| Formula | Symmetry | lab value | Theory | Remark | Result |
|---|---|---|---|---|---|
| RbOs2O6 | Fd-3m | Debye temperature 186 K (β-pyrochlore) | LAK | - | longitudinal sound speed 5.83 km/s; shear-wave speed 3.41 km/s; Debye temperature θ_D 459 K |
| Co2SiO4 | Pnma, orthorhombic | longitudinal speed of sound 7.004 km/s (olivine, single crystal, 298 K, Hill average of single-crystal constants, resonance), transverse speed of sound 3.621 km/s (300 K, isotropic average from elastic moduli), Debye temperature 551 K (olivine, 298 K, from elastic constants, from Hill average of measured single-crystal elastic constants, resonance) | r2SCAN+rVV10 | - | longitudinal sound speed 7.08 km/s; shear-wave speed 3.64 km/s; Debye temperature θ_D 554 K |
| pyrite-type NiSe2 | Pa-3, cubic | Debye temperature 297 K (calorimetric, low-temperature limit) | GGA-PBEsol | - | longitudinal sound speed 4.96 km/s; shear-wave speed 2.62 km/s; Debye temperature θ_D 342 K |
| Gd3Ga5O12 | Ia-3d, cubic | longitudinal speed of sound 6.393 km/s (garnet, single crystal, 298 K, Hill average of single-crystal constants, adiabatic, ultrasonic pulse), transverse speed of sound 3.529 km/s (garnet, single crystal, 298 K, Hill average of single-crystal constants, adiabatic, ultrasonic pulse), Debye temperature 515 K (garnet, from elastic constants) | AM05 | - | longitudinal sound speed 6.16 km/s; shear-wave speed 3.37 km/s; Debye temperature θ_D 490 K |
| pyrite-type CoSe2 | - | Debye temperature 345 K (calorimetric, low-temperature specific heat) | r2SCAN+D3 | - | longitudinal sound speed 4.92 km/s; shear-wave speed 2.91 km/s; Debye temperature θ_D 376 K |
| chalcopyrite CdGeAs2 | I-42d, tetragonal | longitudinal speed of sound 3.78 km/s, Debye temperature 257 K (chalcopyrite, 4.2 K, from elastic constants) | rev-vdW-DF2 | - | longitudinal sound speed 4.10 km/s; shear-wave speed 2.24 km/s; Debye temperature θ_D 249 K |
| amorphous silicon boron oxynitride (B/(Si+B) = 0.34, N/(N+O) = 0.6) | - | - | r2SCAN+rVV10 | a learned potential made the glass | longitudinal speed of sound 8.28 km/s; shear wave speed 4.83 km/s |